With HSE, we obtain for a Mn atom occupying a Sb lattice site (Mn_Sb) in double perovskite Ba2O6SbY a transition level above valence band (-1/-2) of 3.29 eV, a transition level below conduction band (-1/-2) of 2.44 eV, a transition level above valence band (-2/-3) of 4.17 eV, a transition level below conduction band (-2/-3) of 1.55 eV, a transition level above valence band (-3/-4) of 5.64 eV and a transition level below conduction band (-3/-4) of 0.09 eV.
With HSE06+D3, we obtain for cubic CdS in F-43m an elastic constant C33 of 78.1 GPa, an elastic constant C44 of 25.9 GPa and an elastic constant C66 of 25.9 GPa.
With r²SCAN, we obtain for H2Yb in Fm-3m a volume of 11.8 Å³ per atom. As measured, it has a volume of 12.13 Å³/atom (diffraction).
Calculations on BiC2O3 in C2/m with r2SCAN+D4 (remark: doubtful: it includes the strain energy of another functional's geometry) yield a formation energy of -0.93 eV per atom.
With r²SCAN, we obtain for AlF6Na2 in P21/c a magnetisation of 0.098 T and a spin polarisation at Fermi level of -100 %.
Calculations on 6H-perovskite Ba3O9Ru2Tm with r²SCAN yield a mean Bader basin volume (Ba) of 22.5 Å³, a mean Bader basin volume (Tm) of 11.6 Å³, a mean Bader basin volume (Ru) of 9.9 Å³ and a mean Bader basin volume (O) of 12.9 Å³.
With HSE06 + spin-orbit coupling, we obtain for electrons in karrooite (MgTi2O5) in Cmcm a Seebeck coefficient at 300 K (doping 1e+18 per cm³) of -658 μV/K, a Seebeck coefficient at 300 K (doping 1e+19 per cm³) of -460 μV/K, a Seebeck coefficient at 300 K (doping 1e+20 per cm³) of -265 μV/K and a Seebeck coefficient at 300 K (doping 1e+21 per cm³) of -88 μV/K.
With r²SCAN, we obtain for the (10-10) surface of LuYCo4 in P-3m1 a work function of 3.07 eV.